Simulation summary

| crystal | space group | system | observed | theory | remark | result |
|---|---|---|---|---|---|---|
| monoclinic iron phosphate | - | - | - | HSE06 | - | thermal-conductivity-weighted median phonon mean free path at 300 K from HSE06 BTE calculations 16.4 nm; proportion of heat-carrying phonon scattering due to 4-phonon interactions at 300 K (Peierls-Boltzmann equation, HSE06 hybrid functional) 26.8 % |
| Nb₂P₄O₁₅ | P2₁ | fluorine replacing oxygen, Wyckoff position 2a at (0.16, 0.21, 0.32), chemical potentials most favourable to the defect | - | r2SCAN with HSE06 band edges | further charges may be stable | defect formation energy of the +1 charge state for EF at the valence band edge -3.65 eV |
| DyCoCd | Cmcm | (111) surface | - | r2SCAN | - | E_surf 1.20 J/m2 |
| NiPd₁₄Pt | Amm2 | - | - | r2SCAN | - | electronic density of states at the Fermi level N(EF) 1.16 per eV per atom |
| K₂PdF₃Br | Amm2 | - | - | HSE06 | doubtful: it includes the strain energy of another functional's geometry | formation energy from the elements -2.07 eV per atom |
| Sc₅Rh₄In | P4/mmm | - | - | r2SCAN | - | volume-normalised absorption cross-section of a small spherical particle in water over 400–700 nm 20 μm²/μm³; volume-normalised absorption cross-section of a small spherical particle in water over 700–1350 nm 6.4 μm²/μm³ |
| Cu₂MnAlSe₄ | I-4 | - | - | r2SCAN | - | mean Bader atomic volume of copper 14.9 Å³; mean Bader atomic volume of manganese 14.7 Å³; mean Bader atomic volume of aluminum 6.5 Å³; mean Bader atomic volume of selenium 31.3 Å³ |
| Sn₃Se₂S₂ | C2/m | evaluated at temperature T = 300 K | - | r2SCAN+rVV10 | - | median MFP of heat-carrying phonons 17 nm; median vg of heat-carrying phonons 1.6 km/s; median phonon lifetime (heat-carrying modes) 11 ps |
| B2 FeCo | - | - | volume 11.66 Å³/atom (diffraction) | r2SCAN | - | volume per atom 11.4 Å³/atom |
| cubic LaPt₂(110) on a rhombohedral KHoS₂(10-14) substrate | - | - | - | r2SCAN+rVV10 with HSE06 band edges | this method failed a lab check: a barrier's change between two metals on one substrate; 4f levels left out | n-type Schottky barrier height 0.792 eV; p-type Schottky barrier height 2.39 eV |
| AgIn₅S₈ | P-42m | evaluated at temperature T = 300 K | - | r2SCAN+rVV10 | - | κL along a in a single 100 nm grain 2.1 W/m-K; b-axis κph within one 100 nm crystallite 2.1 W/m-K; phonon thermal conductivity in the c direction inside one 100 nm grain 0.51 W/m-K |
| Sr₅Ca | Amm2 | - | - | r2SCAN | - | volume per atom 54.0 Å³/atom |
| 4H-SiC | P63mc | Sc on Si's site next to Ti on Si's site | - | HSE06 | shallow levels aren't counted | most positive stable charge state 0 e; lowest stable charge state q_min -1 e |
| MgBeSi₂P₄ | I-4 | - | - | r2SCAN | - | elastic shear modulus 52 GPa; Young's modulus of elasticity 130 GPa |
| Si₄₁N₂₁H₃₈ glass (at.%, density 2.170 g/cm³) | - | - | - | r2SCAN+rVV10 | a learned potential made the glass | minimum thermal conductivity κ_min at 300 K from the Cahill model 1.3 W/m-K; Cahill-Pohl lower limit to the thermal conductivity at high T 1.7 W/m-K; compressional wave velocity 7.13 km/s; shear-wave velocity VS 4.04 km/s |
| CaSnS₂ | P4/mmm | - | - | SevenNet-l3i5 (machine-learned potential) | without LO-TO splitting | highest-frequency Γ mode without LO–TO splitting 203 cm^-1 |